Calculated properties

## C14H12O10Pb2S2 (P21/c)
r2SCAN+rVV10 results
volume: 10.8 A^3/atom

## Fe3 Si5 Tb2 (P4/mnc)
r2SCAN meta-GGA results
volume: 14.7 A^3/atom

## wurtzite-stannite MgCu2SiSe4
PET-OMat-S (machine-learned potential) results
volume: 22.5 A^3/atom
experimental value: volume = 21.98 Å³/atom (293 K, diffraction)

## Al5 As5 Ga1 Sb1 (P3m1), -1.5% biaxial strain in the (0001) plane
WC results
volume: 23.4 A^3/atom

## As1 Bi1 Ga2 (I-42d)
r2SCAN meta-GGA results
volume: 27.0 A^3/atom

## S6 Se4 Sn3 W2 (P3m1)
rev-vdW-DF2 results
volume: 22.1 A^3/atom

## Cu2 Sb3 U3 (P63/mmc)
r2SCAN meta-GGA results
volume: 25.4 A^3/atom

## Ti4SnN2Se (P-6m2)
r2SCAN meta-GGA results
volume: 13.8 A^3/atom

## Mn1 O8 Ti3 (P63mc)
r2SCAN+U results
volume: 11.0 A^3/atom

## TiW2Tc (Pmma)
r2SCAN meta-GGA results
volume: 15.4 A^3/atom

## CrF3 (chromium(III) fluoride) (C2/m)
r2SCAN+U+rVV10 results
volume: 12.3 A^3/atom

## Be2 Nd1 Pt3 (P6/mmm)
r2SCAN meta-GGA results
volume: 15.3 A^3/atom

## Cu4 Mg1 Sn3 Sr2 (P-4m2)
r2SCAN meta-GGA results
volume: 21.8 A^3/atom

## zinc-blende BeSe (F-43m), -0.5% biaxial strain in the (001) plane
DFT (PBEsol) results
volume: 16.8 A^3/atom

## cubic perovskite thallium manganese chloride
DFT (PBE) results
volume: 25.6 A^3/atom

## SrAlGaB2O7 (R3)
MACE-MPA-0 (machine-learned potential) results
volume: 14.7 A^3/atom